DFT results

According to r2SCAN, intermetallic Rh2CuAl in Fm-3m, cubic (remark: metallic, and in good metals electrons carry most of the heat) has a bulk over shear modulus of 2.34, a longitudinal sound speed of 5.95 km/s, a transverse sound speed of 3.11 km/s, a mean sound speed of 3.48 km/s, a Debye temperature of 441 K and a minimum lattice thermal conductivity of 1.2 W/(m K).

At the r2SCANh level, LaTaON2 in Fmmm shows a computed least direct gap of 1.65 eV, a computed band gap with spin-orbit coupling of 1.60 eV, a density of 9.25 g/cm³ and an energy above competing phases of 52 meV/atom. Experimentally, LaTaON2 (alloy, Imma) has a band gap of 2.0 eV (optical measurement). Experimentally, LaTaON2 (perovskite) has an optical gap of 2.0 eV (powder, 298 K, diffuse reflectance onset).